Simulation summary

Task: estimate the DFT-r2SCAN result for tetragonal CsMg$_4$P$_3$ (#123).
Answer: modulus of elasticity in shear 22 GPa and elastic modulus 54 GPa

Q: What does DFT-r2SCAN give for CrCmPoO6 (P-31c)?
A: The d$_{NN}$(Cr–O) is 1.95 Å, the d$_{NN}$(Po–O) is 2.09 Å and the Cm–O nearest-neighbor distance is 2.38 Å.

Task: estimate the r2SCAN with spin–orbit coupling result for NiRh4Al3 (P4/mmm).
Answer: orbital moment of Ni for c-axis magnetisation 0.075 μB, orbital moment of Rh for c-axis magnetisation 0.013 μB, orbital moment of Ni for a-axis magnetisation 0.083 μB and orbital moment of Rh for a-axis magnetisation 0.009 μB

Task: estimate the PET-OMat-S (machine-learned potential) result for orthorhombic TiRu$_3$Al$_2$ (#65).
Answer: atomic volume 13.9 A^3/atom

Task: estimate the r2SCAN with spin–orbit coupling result for orthorhombic Co$_{13}$Ni$_3$ (#38).
Answer: magneto-crystalline anisotropy energy density K$_{MCA}$ 0.40 MJ/m³, magnetic anisotropy energy (MAE) 0.027 meV per magnetic atom, μ₀H_a 0.58 T, hardness parameter κ 0.41, theoretical maximum energy product 534 kJ/m³ and spin magnetisation 1.74 T

Q: What does PET-OMat-S (machine-learned potential) give for cubic Ni$_7$Cu (#225) (fixed Pd$_7$Cu cell)?
A: The wavenumber of the lowest-lying optical phonon at the Brillouin zone centre (negative if imaginary) is 53.14 cm-1.

Task: estimate the DFT-r2SCAN result for TiRh3 on 3C-SiC(001).
Answer: interface energy E$_{int}$ 1.49 J/m²

Q: What does r2SCAN+rVV10 give for C8H12O2 (P21)?
A: The formation energy relative to the convex hull is 155 meV/atom, the cohesive energy is 4.59 eV atom⁻¹ and the density is 1.32 g/cc.

Task: estimate the r2SCAN+D3(BJ) result for orthorhombic VClBr$_3$ (#31) (at a pressure of 4 GPa) (remark: without LO-TO splitting).
Answer: highest optical phonon frequency at Γ 482 cm-1

Task: estimate the DFT-HSE06 result for the In 3d5/2 core level of cubic In$_3$GaP$_4$ (#215).
Answer: VBM-referenced binding energy (BE) 441.09 eV

Q: What does DFT-r2SCAN give for PtCuGa (P3m1)?
A: The interband imaginary permittivity ε″ at 0.5 eV is 5.1, the interband imaginary permittivity ε″ at 0.75 eV is 26, the interband imaginary permittivity ε″ at 1 eV is 30, the interband imaginary permittivity ε″ at 1.25 eV is 14, the interband imaginary permittivity ε″ at 1.5 eV is 10 and the interband imaginary permittivity ε″ at 2 eV is 11.

Experiment gives Ta2O5 (phase not stated) a band gap of 3.9 eV.
Task: estimate the DFT-HSE06 result for B-Ta$_2$O$_5$.
Answer: computed band gap E$_g$ 4.64 eV

Task: estimate the DFT-HSE06 result for orthorhombic RuPd$_4$NiSi$_3$ (#38).
Answer: density of states within about 0.2 eV of the Fermi energy 0.321 states/eV per atom

Q: What does DFT-r2SCAN give for the (2 1 0) surface plane of antiperovskite Y$_3$AlC (a half-occupied layer of YAl termination above Y$_2$C)?
A: The perpendicular relaxation of the outermost aluminum atoms away from the slab's central plane is -0.55 Å and the perpendicular relaxation of the outermost yttrium atoms away from the slab's central plane is -0.35 Å.

Task: estimate the DFT-HSE06 result for interstitial O in Bi2Al4O9 (Pbam) (remark: further charges may be stable).
Answer: (1−/0) thermodynamic transition level above the valence band edge 1.67 eV, (1−/0) thermodynamic transition level below the conduction band edge 2.42 eV, (2−/1−) thermodynamic transition level above the valence band edge 1.77 eV and (2−/1−) thermodynamic transition level below the conduction band edge 2.32 eV

Q: What does r2SCAN with spin–orbit coupling give for Hf2NiPt9 (P4/mmm)?
A: The orbital moment μ$_L$ of Ni for b-axis magnetisation is 0.050 μB and the orbital moment of Ni for a-axis magnetisation is 0.071 μB.

Experiment gives LaSc3(BO3)4 (Cc) a volume of 11.10 Å³/atom (diffraction).
Task: estimate the DFT-r2SCAN result for β-LaSc$_3$(BO$_3$)$_4$.
Answer: atomic volume 11.1 A^3/atom

Q: What does DFT-HSE06 give for triclinic Ag$_2$CdGeSe$_2$Te$_2$ (#1)?
A: The cell length a is 6.114 Å, the unit-cell parameter b is 6.132 Å, the lattice parameter c is 7.575 Å, the density is 5.748 g/cc, the average distance from each atom to its closest neighbor is 2.551 Å and the avg. distance from Ag to its 4 NNs is 2.721 Å.

Task: estimate the DFT-r2SCAN result for the (001) surface of PbFCl-type PrOCl (P4/nmm) (ending in Cl over Pr).
Answer: specific surface energy 0.27 J/m²

Q: What does DFT-r2SCAN give for hexagonal V$_3$S$_4$ (#176)?
A: The elastic compliance sum S$_{11}$ + S$_{12}$ at 0 K is 8.96 1/TPa, the elastic compliance S$_{13}$ at 0 K is -2.42 1/TPa and the elastic compliance S$_{33}$ at 0 K is 9.71 1/TPa.

Task: estimate the DFT-r2SCAN result for tetragonal SrCu$_4$Ag$_8$ (#139).
Answer: 3d orbital population per Cu atom (occupied states) 9.8, occupied Cu 3d band centre relative to E$_F$ -2.62 eV, 4d orbital population per Ag atom (occupied states) 9.9 and occupied Ag 4d band centre relative to E$_F$ -4.99 eV

Q: What does DFT-HSE06 give for hafnium on the aluminum site (Hf$_{\mathrm{Al}}$) in melt-quenched amorphous Al-N (50 at.% N, balance Al) (⟨…⟩ over sites) (remark: this method missed its lab check in oxides; a learned potential made the glass; only 2 of 6 sites gave a value)?
A: The vertical transition level (-1 → 0) relative to the valence band maximum is 2.29 eV and the E$_c$ − E$_{vert}$(-1→0) is 1.25 eV.

Task: estimate the DFT-r2SCAN result for GdTcRhSi2 (I-4m2).
Answer: interband imaginary permittivity ε″ at 3 eV 10 and interband imaginary permittivity ε″ at 5 eV 8.8

Q: What does DFT-r2SCAN give for silicon on the aluminum site (Si$_{\mathrm{Al}}$) in melt-quenched amorphous O-Al-Hf (25 at.% Al and 12.5 at.% Hf, balance O) (averaged over sites, E$_F$ = E$_{VBM}$, μ_Si from elemental Si and μ_Al from fcc Al) (remark: the same calculation in HSE06 failed its lab check; a learned potential made the glass)?
A: The defect formation enthalpy in charge state +1 is -1.20 eV, the defect formation enthalpy in charge state 0 is 2.83 eV and the defect formation enthalpy in charge state -1 is 6.28 eV.

Q: What does DFT-r2SCAN give for orthorhombic MnSn$_2$ (#70)?
A: The bulk resistivity times mean free path along the axis where the product is largest is 30.5 ×10⁻¹⁶ Ω m².

Q: What does PET-MAD-S 1.6 (machine-learned potential) give for orthorhombic MgZn$_2$SSe$_2$ (#36)?
A: The bulk modulus B is 60 GPa.

Task: estimate the r2SCAN+rVV10 result for monoclinic Fr$_2$H$_2$Se (#15).
Answer: energy separation between the two highest valence bands 0.00 eV

Task: estimate the r2SCAN with spin–orbit coupling result for n-type carriers in tetragonal CdMoTeO$_6$ (#113).
Answer: Seebeck coefficient S at room temperature and doping concentration 1e+18 cm⁻³ -700 μV K⁻¹, Seebeck coefficient S at room temperature and doping concentration 1e+19 cm⁻³ -502 μV K⁻¹, Seebeck coefficient S at room temperature and doping concentration 1e+20 cm⁻³ -307 μV K⁻¹ and Seebeck coefficient S at room temperature and doping concentration 1e+21 cm⁻³ -122 μV K⁻¹

Task: estimate the r2SCAN+rVV10 result for rhombohedral Y$_8$Si$_3$Te$_4$Se (#166).
Answer: density of states at the Fermi level 0.27 per eV per atom

Task: estimate the DFT-r2SCAN result for orthorhombic LaPtIn (#62).
Answer: real permittivity ε′ at 633 nm 0.47 and absorptive part ε$_2$ of the complex permittivity for 633 nm light 14

Q: What does DFT-PBEsol give for orthorhombic CaMg$_2$VO$_4$ (#65) (remark: not the ground state)?
A: The computed band gap E$_g$ is 0.00 eV.

Q: What does PET-OMAD-S (machine-learned potential) give for tetragonal In$_2$B$_2$P$_3$As (#115)?
A: The wavenumber of the lowest-lying optical phonon at the Brillouin zone centre (negative if imaginary) is 38.40 cm-1.